[r2SCAN+rVV10 with HSE06 band edges] In4Se3(010)/LaAsTe(001) stack: conduction offset (film less substrate) = 0.23 eV
[DFT (PBEsol)] Ba2Pb2As2O (space group I4/mmm, no. 139): density of states within about 0.2 eV of the Fermi level = 0.156 states/eV per atom, shear modulus (Hill average) = 26.34 GPa, Young's modulus (Hill average) = 66.83 GPa, elastic constant C11 = 103.3 GPa, elastic constant C12 = 27.09 GPa, elastic constant C13 = 21.09 GPa
[hybrid DFT (HSE06)] K3Cu2HgCl9 (space group C2/m): computed band gap = 0.33 eV
[r2SCAN+DMFT at 600 K with a fixed double counting] Fe2Ge3 (space group R-3c, no. 167): magnetic ions' share of the states at the poorer edge of the gap by DMFT, taken as 0 if there is no gap or a wide band sets it = 0.00 %
[HISS] (100) ordered Cd0.2Hg0.8S0.2Se0.8 surface (space group I-4m2, no. 119), 6.4-Å-thick slab: computed smallest direct gap = 1.838 eV
[DFT (r2SCAN)] LaNiGa2 (space group R-3m, no. 166): electrons per atom (filled shells, La 5d) = 2.1, band centre from the Fermi level (filled shells, La 5d) = -1.73 eV, electrons per atom (filled shells, La 4f) = 0.1, band centre from the Fermi level (filled shells, La 4f) = -1.35 eV, electrons per atom (filled shells, Ni 3d) = 8.8, band centre from the Fermi level (filled shells, Ni 3d) = -1.74 eV
[DFT (r2SCAN)] Tl2Ni3Se4 (space group Fmmm, no. 69): electron mass (along c) = 0.30 m_e, electron mass (along a) = 0.45 m_e, electron mass (along b) = 0.93 m_e
[DFT (r2SCAN)] (100) L21 Ni2HfAl surface, a half layer of Ni termination above HfAl: tensile surface stress averaged over directions = 2.3 N/m
[r2SCAN+rVV10] CoTiMoS6 (space group P2/m): volume = 18.3 Å³/atom
[DFT (r2SCAN)] SrAu4Ga2Al (space group R-3m, no. 166): colour CIELAB (L*) = 85, colour CIELAB (a*) = -1, colour CIELAB (b*) = 1, colour CIELAB (C*) = 1
[r2SCAN+rVV10 shifted to the HSE06 gap] C2H6OSe (space group P-1, no. 2): refractive index at 589 nm (at 38° from b) = 1.66, refractive index at 589 nm (at 10° from c) = 1.77, refractive index at 589 nm (at 26° from a) = 1.82
[PET-MAD-S 1.6 (machine-learned potential)] BaMg2InGa (space group I4mm, no. 107) (remark: without LO-TO splitting): highest zone-center phonon frequency = 210 cm-1
[DFT (r2SCAN)] NaInSi2O6 clinopyroxene: highest phonon frequency = 1152 cm-1, highest longitudinal phonon frequency at gamma = 1152 cm-1, mean phonon frequency = 457 cm-1, Debye temperature of the mean phonon frequency = 877 K, widest phonon gap = 115 cm-1, zero point energy = 85.1 meV/atom
[EAM (force field)] Ta2CoAl3 (space group R-3m, no. 166) (remark: doubtful: it relaxed to a cell whose proportions differ from the given one's by over 8%): lowest optical phonon at the zone centre (negative if imaginary) = -48.62 cm⁻¹
[r2SCAN+rVV10] Sb2O5 (space group C2/c, no. 15): formation energy = -1.49 eV/atom; vs measured: formation enthalpy -971.9 kJ/mol (298 K, Barin thermochemical tables)
[PBEsol+DMFT] Co2Cu5Ni5 (space group C2/m), on the lattice of Co2Pt5Ni5: largest lasting moment of a d shell in the paramagnet = 1.658 μB, largest instantaneous moment of a d shell = 1.882 μB
[DFT (r2SCAN)] Co4Ga3Ge (space group P4/mmm, no. 123): magnetisation = 0.20 T, spin polarisation at Fermi level = 10 %
[DFT (r2SCAN)] Na2TcPb (space group R3m): formation energy = -0.14 eV/atom
[DFT (r2SCAN)] SnGe3 (space group P-4m2): compliances at 0 K (S11 + S12) = 9.22 1/TPa, compliances at 0 K (S13) = -3.56 1/TPa, compliances at 0 K (S33) = 12.5 1/TPa
[hybrid DFT (HSE06)] (11-20) CoCu2Al3 surface (space group P3m1, no. 156), 6.8-Å-thick slab: computed band gap = 0.00 eV
[DFT (r2SCAN)] Nb2InC (space group R3m): density of states within about 0.2 eV of the Fermi level = 0.416 states/eV per atom, mean Fermi velocity = 4.591 10⁵ m/s, Drude plasma energy (mean over directions) = 4.308 eV, Drude plasma energy (in the basal plane) = 4.966 eV, Drude plasma energy (along c) = 2.522 eV, resistivity times mean free path, ρλ (mean over directions) = 14.71 10⁻¹⁶ Ω m²
[hybrid DFT (HSE06)] ordered ZrSe1.6Te0.4 (space group P3m1, no. 156), (0001) in-plane biaxial strain of -1%: computed band gap = 0.00 eV
[r2SCAN+rVV10] YTeF (space group P4/nmm, no. 129), calculated at 300 K: median free path (heat carriers) = 6.4 nm, median speed (heat carriers) = 2.5 km/s, median lifetime (heat carriers) = 2.8 ps
[r2SCAN+rVV10] ordered ScZr0.5Ti0.5Co2 (space group P4/mmm, no. 123) (remark: doubtful): formation energy = -0.36 eV/atom
[DFT (r2SCAN)] Li3CuNp2S6 (space group C2/m, no. 12): mean Bader charge (Li) = 0.91 e, mean Bader charge (Cu) = 0.64 e, mean Bader charge (Np) = 2.02 e, mean Bader charge (S) = -1.23 e
[DFT (r2SCAN)] Tl2Au4S3 (space group Pmmn, no. 59): gap slope with pressure = -53.1 meV/GPa, computed gap slope with log volume = 1.41 eV, computed least direct gap slope with log volume = 1.41 eV, hydrostatic bulk modulus = 26.6 GPa
[r2SCAN+rVV10] Cu2HgI3Br (space group Cm, no. 8): mean Bader charge (Cu) = 0.43 e, mean Bader charge (Hg) = 0.46 e, mean Bader charge (I) = -0.27 e, mean Bader charge (Br) = -0.49 e
[RPBE] ferrite (Fe): isotropic shear modulus = 72.3 GPa, isotropic Young's modulus = 190 GPa, isotropic Poisson's ratio = 0.315, elastic constant C11 = 248 GPa, elastic constant C12 = 133 GPa, elastic constant C13 = 133 GPa; vs measured: shear modulus 80 GPa (average value for common material), Young's modulus 205 GPa (polycrystal, mean of compiled measurements), Poisson's ratio 0.293 (bcc), C11 237 GPa (bcc, 250 K), C12 141 GPa (α, bcc, single crystal, 298 K)
[DFT (PBEsol)] LaAgGaIn (space group F-43m, no. 216) (remark: without LO-TO splitting): highest zone-center phonon frequency = 149 cm-1
[DFT (r2SCAN)] WMo2 (space group P-1, no. 2): unscreened plasma energy of free electrons = 7.85 eV, least unscreened plasma energy over polarisations = 7.52 eV, lowest plasmon = 10.90 eV, sunlight absorbed by an opaque piece = 35 %, daylight through a 10 nm film = 15 %, width of hyperbolic range = 0.00 eV
[r2SCAN+D3(BJ)] GaSeI (space group P21/m): lowest optical phonon at the zone centre (negative if imaginary) = 39.77 cm⁻¹
[r2SCAN with HSE06 band edges] α-LaB3O6, Be-on-B substitution (Be_B), 4e site at (0, 0.78, 0.25), most favorable growth conditions for the defect (remark: further charges may be stable): formation energy with Fermi level at valence band top (charge 0) = 1.35 eV, formation energy with Fermi level at valence band top (charge -1) = 2.65 eV